First-principles data

SiSe (silicon monoselenide) (space group Pnma, no. 62) by r²SCAN+rVV10 → atomic volume 22.1 Å3/atom
AgTlS (space group Pnma) by r²SCAN → atomic volume 24.3 Å3/atom
Y3Ru2Zn (space group P4/mmm) by GAM → atomic volume 21.4 Å3/atom
Zr$_4$TaFe$_5$ (space group P4/mmm, no. 123) by r²SCAN → atomic volume 15.7 Å3/atom
CBrN (space group Pmmn, no. 59), +1.6% biaxial strain in the (010) plane by r²SCAN+D3(BJ) → atomic volume 22.2 Å3/atom
Ta5MoPt2 (space group P-4m2) by EAM (force field) → atomic volume 17.7 Å3/atom
Ba8MgIn2 (space group Immm) by r²SCAN → atomic volume 47.0 Å3/atom
Hf$_6$PtSn (space group R$\bar{3}$, no. 148) by r²SCAN → atomic volume 20.4 Å3/atom
LuBi$_2$O$_4$I (space group P4/mmm, no. 123) by r²SCAN → atomic volume 18.2 Å3/atom; vs expt.: volume = 17.89 Å³/atom (diffraction)
H$_2$CdF$_4$ (space group C2/m, no. 12), at 5 GPa by GGA-PBEsol → atomic volume 9.5 Å3/atom
Cs$_2$AlH$_5$ (space group P4/mmm, no. 123) by PBEsol+D3(BJ) → atomic volume 17.9 Å3/atom
Sc$_2$SeS$_2$ (space group Fdd2, no. 43) by r²SCAN → atomic volume 22.3 Å3/atom
SrAgTeI (space group P4/nmm) by PBEsol+D3(BJ) → atomic volume 28.1 Å3/atom
TiTa$_2$Si$_2$ (space group P4/mbm, no. 127) by LDA → atomic volume 14.8 Å3/atom
SrWN$_3$ (space group P1, no. 1) by r²SCAN+rVV10 → atomic volume 14.2 Å3/atom
CaScSeS (space group R3m, no. 160) by r²SCAN → atomic volume 21.3 Å3/atom